Simulation summary

Q: What does PBEsol give for LiGaI₄ (lithium tetraiodogallate) in I-4, #82 (remark: doubtful: it relaxed to a cell whose proportions differ from the given one's by over 8%)?
A: The average high-frequency dielectric constant is 3.991, the orientationally averaged refractive index in the long-wavelength limit is 1.998 and the extraordinary minus ordinary refractive index is 0.058.

Task: estimate the r²SCAN+rVV10 with HSE06 band edges result for the Cr(110)/rock salt-structured NaF(110) interface.
Answer: n-type Schottky barrier height 2.42 eV

Q: What does r2SCAN give for ScGa₆Al in P4/mmm, #123?
A: The 3p orbital population per Al atom (occupied states) is 1.7 and the normalized first moment of the occupied Al 3p projected density of states about EF is -5.55 eV.

Q: What does r2SCAN give for Nb₄CS₅ in C2/m, #12?
A: The shear modulus μ is 62.8 GPa, the Young's modulus of elasticity is 153 GPa, the ν is 0.22, the ρ is 5.19 g/cm^3, the bulk modulus is 88.0 GPa and the elastic anisotropy index Aᵁ is 0.45.

Q: What does r2SCAN give for chalcopyrite copper aluminium ditelluride?
A: The volume is 27.4 Å³/atom.

Task: estimate the r2SCAN result for Ca2Rh3As2 in C2/m.
Answer: bulk modulus B 79 GPa

Task: estimate the r2SCAN result for V₅CuB₆ in Amm2, #38.
Answer: bulk modulus B 268 GPa

Task: estimate the r2SCAN result for HfZr₃Sb₄ in R3, #146.
Answer: average QTAIM charge of Hf 1.23 e, average QTAIM charge of Zr 1.25 e and average QTAIM charge of Sb -1.24 e

Q: What does HSE06+D3 give for orthorhombic calcium titanium trioxide?
A: The volume is 10.8 Å³/atom.
When CaTiO3 (Pnma) is measured, the volume is 11.18 Å³/atom (298 K, diffraction).

Task: estimate the r2SCAN result for NaCa₂EuF₈ in I4/mmm, #139.
Answer: net magnetization 0.50 μB/atom

Q: What does r2SCAN give for V₂Mo₅ in C2/m, #12?
A: The absorption cross section per particle volume (C_abs/V) for a small sphere immersed in water, 400 to 700 nm is 9.9 μm²/μm³ and the absorption cross section per particle volume (C_abs/V) for a small sphere immersed in water, 700 to 1350 nm is 3.8 μm²/μm³.

Task: estimate the HSE06+D3 result for MgZn2O3 in Cmc21.
Answer: net magnetization 0.00 μB/atom

Q: What does r2SCAN give for a (40-1)-oriented surface of CoV₂Se₄ in C2/m, #12 (top layer Co₀.₅Se₀.₅ (out of CoSe₂), then a half layer of V, a half layer of Se, a half layer of Se, a half layer of V, Co₀.₅Se₁.₅ (out of CoSe₂) and V)?
A: The local magnetic moment of the topmost Co atoms is 1.97 Bohr magnetons and the local magnetic moment of the topmost V atoms is 1.57 Bohr magnetons.

Task: estimate the r²SCAN+rVV10 with HSE06 band edges result for N on C's site in C9H21P in P-1 (site 2i at 0.22 0.33 0.44, in equilibrium with the phases into which the crystal would decompose).
Answer: E_form at the VBM (q = +1) -0.19 eV, E_form at the VBM (q = 0) 2.06 eV and E_form at the VBM (q = -1) 5.05 eV

Q: What does r2SCAN give for BiScIrO6 in P-31c?
A: The bulk modulus B is 125 GPa.

Q: What does PBEsol give for Ba2N2F in C2/c?
A: The density of states within about 0.2 eV of the Fermi energy is 0.382 states/eV per atom, the GH is 20.69 GPa, the Young's modulus E in the Hill approximation is 53.62 GPa, the Poisson's ratio νH in the Hill approximation is 0.296, the polycrystalline longitudinal elastic wave velocity vl is 3.574 km s⁻¹ and the transverse sound velocity vt of the polycrystalline aggregate is 1.925 km s⁻¹.